DFT results

We ran r2SCAN on a randomly mixed alloy of V0.5Nb1.5GaC in #194 and found that its atomic volume is 13.8 Å³/atom.

When trigonal FeRhF6 in #163 is calculated with r2SCAN+U, the Curie point T_c is 22 K, the MFA critical temperature T_c is 26 K, the Weiss temperature is 26 K, the width of the magnon spectrum is 3.6 meV, the spin wave stiffness D is 14 meV Å² and the exchange stiffness parameter is 0.31 pJ/m.

When rhombohedral Ba2BiCl in #166 is calculated with PBEsol, the softest optical mode frequency at q = 0 (negative if unstable) is 70.24 cm-1.

When Fe3GaSi2 in P212121 is calculated with r2SCAN, the atomic volume is 11.6 Å³/atom.

We ran r2SCAN on cubic In3(PO4)2 in #220 and found that its clamped-ion dielectric permittivity ε(∞) is 3.73, its ionic dielectric constant is 19.9, its refractive index n is 1.93, its birefringence is 0.000, its sub-gap reflectivity R is 0.101 and its electronic polarizability volume is 19.8 Å³ per formula unit.

When the tetragonal La4310 (101) surface in #139 (terminated by NiO over O, NiO, O and La and, on the other side, terminated by O over NiO, O and La) is calculated with r2SCAN, the γ_avg is 1.39 J/m^2 and the directionally averaged mean tensile surface stress f is 1.6 N/m.

We ran r2SCAN on orthorhombic PdCu2Zn8 in #44 and found that its d_NN(Cu–Zn) is 2.44 Å, its shortest Zn–Zn distance is 2.52 Å and its d_NN(Pd–Zn) is 2.63 Å.

When Co2P3O10 in C2/c is calculated with r2SCAN+U, the C46 is -10.9 GPa.

When NaBa4Lu2ScH6O6 in P4nc is calculated with an estimate of Ce³⁺'s light (r2SCAN+U ΔSCF and a learned potential's force constants), the predicted Stokes shift ΔS of the Ce³⁺ activator is 0.46 eV and the estimated FWHM of each of the two Ce³⁺ emission bands at 300 K is 359 meV.

We ran r2SCAN on tetragonal Ta2Nb in #139 and found that its interband imaginary permittivity ε″ at 0.5 eV is 27, its interband imaginary permittivity ε″ at 0.75 eV is 9.3, its interband imaginary permittivity ε″ at 1 eV is 7.4, its interband imaginary permittivity ε″ at 1.25 eV is 8.5, its interband imaginary permittivity ε″ at 1.5 eV is 8.6 and its interband imaginary permittivity ε″ at 2 eV is 8.0.

When rhombohedral BaRhAg2In4 in #166 is calculated with r2SCAN, the interband imaginary permittivity ε″ at 3 eV is 12 and the interband imaginary permittivity ε″ at 5 eV is 5.9.

We ran r2SCAN on cubic HfTiAl4 in #216 and found that its formation enthalpy is -0.44 eV atom⁻¹.

When the (20-1) surface of Li2Ti6O13 in C2/m (ending in Li (out of LiO) over O, O (out of LiO) and Ti) is calculated with r2SCAN, the mean in-plane tensile surface stress is 0.8 N/m.

We ran r2SCAN on fluorite-type manganese(II) fluoride and found that its largest atom-resolved magnetic moment is 4.37 μ_B, its μ_0M_s is 0.00 T and its ferromagnetic stabilization energy relative to the lowest competing magnetic order is -13 meV per magnetic atom. In the lab, MnF2 (rutile, P42/mnm) shows an ordered moment of 5 μB (for Mn).

When La4BiTe3 in I4/mmm is calculated with r2SCAN+rVV10, the R(450 nm) is 27 %, the R(550 nm) is 22 %, the R(633 nm) is 24 % and the R(650 nm) is 24 %.

When a-Hf0.89Al0.11O1.803N0.095 is calculated with r2SCAN+rVV10 (remark: a learned potential made the glass; this method failed its lab check; its conductivities tend to be low), the Allen-Feldman thermal conductivity at 300 K is 0.842 W/(m·K) and the D_th at 300 K is 0.333 mm²/s.

We ran AMSET (r2SCAN's bands fitted to HSE06's, with spin-orbit coupling) on tetragonal Ba3Sc2O6 in #139 and found that its hole mobility at 300 K (AMSET) is 7.62 cm²/Vs, its peak thermoelectric power factor (PF) for holes calculated with AMSET at 300 K is 4.8 μW/(cm K²), its AMSET thermopower at 300 K for 10¹⁹ cm⁻³ hole doping is 323 μV/K, its ZT_max (p-type, T = 300 K, κ_ph assumed) is 0.12, its hole mobility μ_h at 300 K along the second-highest-mobility axis (AMSET) is 11 cm²/Vs and its inverse hole lifetime due to polar phonons in the impurity-free crystal at 300 K is 131.3 per ps.

We ran r2SCAN on B20 cobalt monosilicide in #198 and found that its ρ is 6.88 g/cm^3, its decomposition energy ΔE_d (compound minus competing phases) is -104 meV per atom, its energy of cohesion is 5.16 eV atom⁻¹ and its Fermi-level density of states is 0.14 per eV per atom. When it is measured, the density is 6.56 g/cm³ (300 K).

We ran r2SCAN on olivine-type Mn2SiSe4 and found that its atomic volume is 22.9 Å³/atom.

We ran r2SCAN on orthorhombic Nb2Ge in #62 and found that its zz component of the Ge electric-field-gradient tensor in its principal axis system is -4.95 ×10²¹ V/m², its η of the EFG at Ge is 0.41, its modulus of the germanium nuclear quadrupole coupling e²Qq/h is 23.5 MHz and its highest nuclear quadrupole resonance frequency of germanium is 3.86 MHz.

We ran r2SCAN on Zn2Ge3O8 in P4332 and found that its bulk modulus B_0 is 163 GPa.

We ran PBEsol on hexagonal Y2S in #186 (remark: doubtful) and found that its ab-plane electron-phonon resistivity at 300 K is 79.23 μΩ cm, its c-axis resistivity due to electron-phonon scattering at 300 K is 76.16 μΩ cm, its dimensionless electron–phonon coupling λ_el-ph is 0.334 and its electron MFP at 300 K is 5.093 nm.

When BaCoIrP2 in I-4m2 is calculated with r2SCAN, the magnetic moment is 0.00 μB/atom.

We ran HSE06 + SOC on free holes in trigonal LaSnSbO6 in #149 and found that its maximum PF/τ at 300 K is 24 ×10¹⁰ W/(m K² s), its maximum PF/τ at 600 K is 30 ×10¹⁰ W/(m K² s) and its maximum PF/τ at 900 K is 30 ×10¹⁰ W/(m K² s).

We ran r2SCAN on cubic Zr6Co23 in #225 and found that its C_abs/V of a small sphere in water (400–700 nm) is 11 μm²/μm³ and its C_abs/V of a small sphere in water (700–1350 nm) is 3.6 μm²/μm³.

We ran r2SCAN+D4 on calcite CaCO3 in R-3c and found that its elastic constant C33 is 90.6 GPa, its elastic constant C44 is 36.8 GPa and its elastic constant C66 is 47.5 GPa. Experiment gives CaCO3 (R-3c) a C33 of 79.7 GPa (calcite, single crystal), a C44 of 34.1 GPa (Brillouin spectroscopy) and a C66 of 43.3 GPa (calcite, single crystal).

We ran r2SCAN+rVV10 shifted to the HSE06 gap on Sr2Cu2ThSe5 in C2/m and found that its calculated E_onset − E_g is 0.20 eV, its direct-transition absorption onset at α = 10 × 10⁴ cm⁻¹ is 2.99 eV, its α at 589 nm (direct transitions only) is 3.1 per μm and its ideal solar cell efficiency for a 0.5 μm thick absorber with direct absorption only is 23.8 %.

When tetragonal Ag2MgGeTe4 in #121 is calculated with r2SCAN, the r2SCAN high-frequency relative permittivity is 10.27.

When monoclinic BaTeSe in #9 is calculated with r2SCAN+rVV10, the electron density-of-states effective mass is 0.64 m₀, the effective density of states in the conduction band at 300 K is 1.3e+19 per cm³, the energy offset of the second conduction band from the first is 0.14 eV, the effective mass of a hole (m*_h) is 1.3 m₀, the hole density-of-states effective mass is 3.9 m₀ and the effective density of states for holes at T = 300 K is 2e+20 per cm³.

We ran r2SCAN on tetragonal AcIrSbO in #129 and found that its zz component of the Ac electric-field-gradient tensor in its principal axis system is 12.4 ×10²¹ V/m², its η of the EFG at Ac is 0.00, its zz component of the Sb electric-field-gradient tensor in its principal axis system is -10.4 ×10²¹ V/m², its η of the EFG at Sb is 0.00, its modulus of the antimony nuclear quadrupole coupling e²Qq/h is 137 MHz and its highest nuclear quadrupole resonance frequency of antimony is 41.0 MHz.

We ran r2SCAN on orthorhombic Au2CoGeS4 in #31 ((001)-layered antiferromagnetic order) and found that its calculated band gap is 0.47 eV.

We ran revPBE+D3 on zero-dimensional perovskite tetracesium lead hexabromide in #167 and found that its atomic volume is 44.3 Å³/atom. Measurements on it find a volume of 42.84 Å³/atom (diffraction).